{"compound": "intermetallic LaAgIn₃", "space_group": "C2/m, monoclinic", "method": "DFT (r2SCAN)", "unscreened plasma energy of free electrons [eV]": 3.75, "least unscreened plasma energy over polarisations [eV]": 3.10, "lowest plasmon [eV]": 11.18, "plasmonic quality −ε1/ε2 at 633 nm": 0.35, "sunlight absorbed by an opaque piece [%]": 33, "daylight through a 10 nm film [%]": 17}
{"compound": "barium gallium selenide (Ba₂GaSe₄)", "space_group": "P2₁/c, monoclinic", "system": "r2SCAN+rVV10 optimized structure", "method": "mTASK", "calculated band gap [eV]": 2.14, "lab value": "band gap = 1.63 eV (UV/vis/NIR diffuse reflectance)"}
{"compound": "rutile VO₂", "system": "+3% strain applied along the [110] axis", "method": "DFT (PBEsol)", "density of states within about 0.2 eV of the Fermi level [states/eV per atom]": 0.539, "spin polarisation near the Fermi level [%]": 75.72, "largest spin moment on one atom [μB]": 1.028, "energy relative to the unstrained cell [meV/atom]": 11.65, "uniaxial stress, positive in tension [GPa]": 12.76}
{"compound": "Ge₈H₂₄N₆NiO₄", "space_group": "P1̄, triclinic", "method": "r2SCAN+rVV10", "volume [Å³ per atom]": 11.9}
{"compound": "Ga4AsP3", "space_group": "P-43m", "system": "P on As's site, in the growth that favours it most", "method": "r2SCAN with HSE06 band edges", "formation energy with Fermi level in mid gap [eV]": -0.01}
{"compound": "palladium selenide (Pd₅Se)", "space_group": "C2/m, monoclinic", "system": "(010)-oriented surface, thickness t = 8.7 Å", "method": "HISS", "density of states within about 0.2 eV of the Fermi level [states/eV per atom]": 0.471}
{"compound": "yttrium aluminum oxide (Y₄Al₂O₉)", "space_group": "P2₁/c, monoclinic", "system": "Y vacancy (V_Y), Wyckoff position 4e (0.41, 0.63, 0.06), at the chemical potential limit most favorable to the defect", "method": "r2SCAN with HSE06 band edges", "formation energy with Fermi level at valence band top (charge -3) [eV]": 11.12}
{"compound": "vanadium tungsten nitride (VWN)", "space_group": "Imma, orthorhombic", "method": "PET-MAD-S 1.6 (machine-learned potential)", "lowest optical phonon at the zone centre (negative if imaginary) [cm⁻¹]": 128.2}